{"formula": "Mg₉In₂Al", "sg": "P4/mmm", "case": "gallium-on-magnesium substitution (GaMg) (site 1 of 4), 1 out of 36", "xc": "GGA-PBEsol", "substitution energy [eV]": -0.1}
{"formula": "dipotassium magnesium dicarbonate (K₂Mg(CO₃)₂)", "sg": "R3̄m", "case": "temperature: 300 K", "xc": "r2SCAN meta-GGA", "cubic forces at classical thermal displacements percent of harmonic": 14}
{"formula": "Lu₂Sc₄WN₈", "sg": "C2/m", "xc": "DFT-LDA", "formation energy [eV/atom]": -1.9}
{"formula": "rhombohedral tungsten(IV) sulfide", "case": "uniaxial ε_[11̄00] = +1.5%, ε_⊥ = 0", "xc": "HSE06+D3", "computed smallest direct gap [eV]": 2.293, "energy relative to the unstrained cell [meV/atom]": 2.760, "uniaxial stress, positive in tension [GPa]": 3.750, "measured": "unstrained WS2 (3R, R3m): smallest direct gap 2.06 eV (77 K, A exciton transition energy, exciton binding not added)"}
{"formula": "TaI₂Cl₃", "sg": "P1̄", "case": "molybdenum-on-tantalum substitution (MoTa)", "xc": "r2SCAN+rVV10 with HSE06 band edges", "unpaired electrons (charge +1)": 0.00, "unpaired electrons (charge 0)": 1, "unpaired electrons (charge -1)": 2}
{"formula": "filled skutterudite CeFe4P12", "sg": "Im-3", "case": "electrons", "xc": "r2SCAN + SOC", "remark": "The undoped crystal's own electrons and holes change the coefficient by 10 μV/K or more up to 10¹⁸ per cm³ at 300 K, up to 10²⁰ at 600 K and up to 10²¹ at 900 K, and the second set's often at heavier doping and lower temperature too. Those values, of which some even have their sign reversed, hang on the gap, and on giving electrons and holes the same relaxation time. r2SCAN usually makes a gap too narrow; The electrons are so heavy that they may hop rather than move in bands, which the calculation assumes", "Seebeck coefficient at 900 K (doping 1e+18 per cm³) [μV/K]": 310, "Seebeck coefficient at 900 K (doping 1e+19 per cm³) [μV/K]": 315, "Seebeck coefficient at 900 K (doping 1e+20 per cm³) [μV/K]": 346, "Seebeck coefficient at 900 K (doping 1e+21 per cm³) [μV/K]": -32}
{"formula": "MgCo₃Ru₃P₄", "sg": "P6̄m2", "xc": "r2SCAN meta-GGA", "shear modulus [GPa]": 89.0, "Young's modulus [GPa]": 234, "Poisson ratio": 0.31, "density [g/cm³]": 7.63, "hydrostatic bulk modulus [GPa]": 205, "universal anisotropy index": 0.55}
{"formula": "Al₃AsTe₃", "sg": "Cm", "xc": "r2SCAN+rVV10", "volume [Å³/atom]": 29}
{"formula": "FeNb3Se10", "sg": "Pm", "xc": "r2SCAN+rVV10", "site moments (Fe) [μB]": 2.84}
{"formula": "amorphous Ge44Se38Te18", "xc": "r2SCAN+rVV10", "remark": "a learned potential made the glass", "harmonic heat capacity (500 K) [J/(g K)]": 0.289, "harmonic heat capacity (600 K) [J/(g K)]": 0.290}
{"formula": "pyrochlore gadolinium stannate", "case": "under +5.4% shear between [110] and [001]", "xc": "GGA-PBEsol", "largest spin moment on one atom [μB]": 6.784, "energy relative to the unstrained cell [meV/atom]": 10.65, "shear stress [GPa]": 4.836, "measured": "unstrained Gd2Sn2O7 (pyrochlore, Fd-3m): ordered moment 6 μB (for Gd, 0.1 K, powder neutron diffraction)"}
{"formula": "RuAl₂", "sg": "I4/mmm", "xc": "r2SCAN meta-GGA", "volume [Å³/atom]": 14}
{"formula": "AlInGa₆Te₆Se₂", "sg": "Cm", "xc": "PBEsol+D3", "remark": "doubtful: it includes the strain energy of another functional's geometry", "energy of mixing from InGa3Te3Se and AlGa3Te3Se in the P3m1 structure [meV/atom]": -3.954}
{"formula": "Gd₃AlO₆", "sg": "Cmc2₁", "xc": "r2SCAN meta-GGA", "electron mass (along a) [m_e]": 1.8, "electron mass (along b) [m_e]": 4.4, "electron mass (along c) [m_e]": 4.5}
{"formula": "Pu₂OBr₈", "sg": "Immm", "xc": "r2SCAN+rVV10", "energy above hull [meV/atom]": 201, "cohesive energy [eV/atom]": 3.38, "density [g/cm³]": 4.83, "formation energy with spin-orbit coupling [eV/atom]": -1.420}
{"formula": "ZnBr₂·2H₂O", "sg": "Immm", "xc": "r2SCAN+rVV10 shifted to the HSE06 gap", "onset of direct absorption at 1 per μm [eV]": 5.09, "computed onset above band gap [eV]": 0.04, "onset of direct absorption at 10 per μm [eV]": 5.76, "direct absorption at 589 nm [per μm]": 0.00, "efficiency of an ideal solar cell 0.5 μm thick by direct absorption [%]": 0.0}